Computed values

Formula, Symmetry, Case, Method, Remark, Result, experiment
ZrNbNiP, No. 11, -, DFT (r2SCAN), -, ΔH_f -0.93 eV atom⁻¹, -
BaNbO3, No. 194, -, r²SCAN + spin-orbit coupling, "The undoped crystal's own electrons and holes change the coefficient by 10 μV/K or more up to 10¹⁹ per cm³ at 300 K, up to 10²⁰ at 600 K and up to 10²⁰ at 900 K, and the second set's often at heavier doping and lower temperature too. Those values hang on the gap, and on giving electrons and holes the same relaxation time. r2SCAN usually makes a gap too narrow. HSE06 gives these bands a gap of 0.84 eV", Seebeck coefficient S of the undoped material at room temperature 79 uV/K; Seebeck coefficient S of the undoped material at 600 K 54 uV/K, -
Hg2SnSiP4, No. 82, -, DFT (r2SCAN), -, clamped-ion dielectric permittivity ε(∞) 13.2; lattice contribution to the static dielectric constant 4.89; RI 3.63; Δn 0.035; reflectance in the transparent region below the gap 0.323; clamped-ion polarisability 35.6 Å³ per formula unit, -
GaN/amorphous Ga0.9Be0.1O1.05N0.26 interface, -, -, r²SCAN with hybrid band edges, a learned potential made the glass, hole injection barrier 0.338 eV, -
Ba2Sb2Te5, No. 14, non-spin-polarized, HSEsol, -, ΔH_f -0.96 eV atom⁻¹, -
TlIn5S7, No. 11, -, DFT (r2SCAN), -, atomic volume 23.7 A^3/atom, volume = 23.05 Å³/atom (diffraction)
KV(SO4)2, No. 148, at a temperature of 600 K, r²SCAN+U, -, "median phonon group velocity (heat-carrying modes, κ_max direction) 2.3 km s⁻¹; median relaxation time τ of the heat carriers in the direction of maximum thermal conductivity 0.70 ps", -
MnNi12Cu3, No. 123, -, DFT (r2SCAN), -, ΔH_f -0.01 eV atom⁻¹, -
single-layer WS2 on a Rh(111) electrode, -, -, r²SCAN+rVV10, -, energy per unit area to separate the interface into unrelaxed slabs 1.30 J m-2; height of the monolayer above the substrate surface 2.28 angstrom; contact work function 5.28 eV; vacuum-level shift ΔE_vac upon sheet adsorption -0.526 eV, -
TiRhAgAl, No. 119, in the TiCoAgAl lattice, hybrid DFT (HSE06), -, theoretical band gap 0.00 eV, -
TiVGeN, No. 164, -, r²SCAN + spin-orbit coupling, -, V orbital magnetic moment (spin quantization axis along c) -0.011 μ_B; V orbital moment for magnetization along the a axis -0.010 μ_B, -
Ta2Te3(20-1) (C2/m)/BeTe(110) (F-43m), -, -, r²SCAN+rVV10, -, smallest cross-interface atomic separation 3.70 angstrom; interface dipole Δ 0.09 eV, -
SrNiSeO6, No. 149, in the SrNiTeO6 lattice, DFT (LDA), doubtful, ε_s 12.3, -
BaIn2HfF8, No. 10, -, hybrid DFT (HSE06), -, theoretical band gap 3.04 eV, -
Sc4In3Si, Pmm2, -, DFT (r2SCAN), -, "abs. cross section per particle volume (small sphere in water, 400–700 nm) 19 μm²/μm³; abs. cross section per particle volume (small sphere in water, 700–1350 nm) 7.9 μm²/μm³", -
Sb substituting for Ge or Si at the Ge/Si(110) heterointerface, -, areal density 1.59 × 10¹⁴ cm⁻², DFT (r2SCAN), -, "energy for Ge-site substitution in the second atomic layer of Ge with respect to the main interfacial site 0.00 eV; energy difference ΔE for Ge-site substitution in bulk-like Ge, measured from the main interface site -0.01 eV", -
Sc5P3, No. 193, -, DFT (r2SCAN), -, logarithmic volume derivative of the magnetic moment 1.28; B 104 GPa, -
Sr6PdPt2, P-31m, -, DFT (r2SCAN), -, ω_p 2.15 eV; rms electron group velocity at E_F 3.69 ×10⁵ m/s; interconnect figure of merit ρλ 43.1 ×10⁻¹⁶ Ω m²; smallest principal plasma frequency 1.62 eV; maximum plasma frequency 2.37 eV; product of resistivity and electron mean free path along the most favourable axis 36.8 ×10⁻¹⁶ Ω m², -
stannite Cu2HgSnSe4, -, -, hybrid DFT (HSE06), -, theoretical minimum direct energy gap 0.29 eV; theoretical band-gap energy (incl. SOC) 0.22 eV; theoretical smallest same-k valence-to-conduction gap with SOC 0.22 eV, "band gap = 0.17 eV (stannite, 300 K, direct)"
Co2Pd2Ni3, No. 160, -, EAM (force field), -, atomic volume 12.3 A^3/atom, -
Pd2AuSn, No. 123, -, SCAN+rVV10, -, D(E) averaged from about 0.2 eV below to about 0.2 eV above E_F 0.625 states/eV per atom, -
HfPdAu, No. 129, -, DFT (r2SCAN), -, bulk modulus B_0 175 GPa, -
mercury sulfide, No. 176, -, HSE06 + spin-orbit coupling, -, σ_aa/τ at zero doping and T = 600 K 0.0028 ×10¹⁸ per Ω m s; σ_aa/τ at zero doping and T = 900 K 0.045 ×10¹⁸ per Ω m s; intrinsic σ/τ along c at 600 K 0.0087 ×10¹⁸ per Ω m s; intrinsic σ/τ along c at 900 K 0.13 ×10¹⁸ per Ω m s, -
Fe3ZnC, No. 166, -, DFT (r2SCAN), -, percentage change in lattice constant a for a volume change of 1% 0.29; axial strain ε_c (%) at a volume strain of 1% 0.42, -
Hf4GaC2P, No. 187, -, DFT (r2SCAN), "metallic, and in good metals electrons carry most of the heat", Pugh's ratio B/G 1.42; longitudinal sound velocity 5.38 km s⁻¹; shear-wave speed c_s 3.25 km s⁻¹; average sound velocity 3.59 km s⁻¹; Debye temp. 427 K; minimal lattice thermal conductivity (k_min) 1.1 W/(m·K), -
CrMo2S4, No. 15, -, DFT (r2SCAN), -, atomic volume 16.6 A^3/atom, CrMo2S4 (Cc): volume = 16.10 Å³/atom (diffraction)
orthorhombic lanthanum dititanate, No. 36, -, DFT (r2SCAN), -, Fröhlich electron–LO-phonon coupling constant α for the conduction band 4.01; E_b of the large electron polaron 272.6 meV; high-frequency dielectric constant ε_∞ used in the polaron model 5.15; static relative permittivity ε_s entering the polaron model 59.5; average LO phonon energy 66 meV, -
Ca2La3Mg3, No. 71, -, DFT (r2SCAN), -, density 3.46 g/cm^3, -
Lu2Ti2O7(110) (Fd-3m) grown on HfO2(10-1) (P21/c), -, -, r²SCAN+rVV10 with HSE06 band edges, -, valence band offset of Lu2Ti2O7 with respect to HfO2 -0.810 eV; conduction band offset of Lu2Ti2O7 with respect to HfO2 -2.20 eV, -
BiSc3O6, No. 14, -, r²SCAN+rVV10, -, ΔH_f -3.22 eV atom⁻¹, -
CO2, P42/mnm, -, TM, doubtful: it includes the strain energy of another functional's geometry, ΔH_f -1.30 eV atom⁻¹, -
La2Pt4Al3Si, No. 115, -, PET-OMat-S (machine-learned potential), without LO-TO splitting, highest phonon wavenumber at q = 0 (without LO–TO splitting) 332 cm-1, -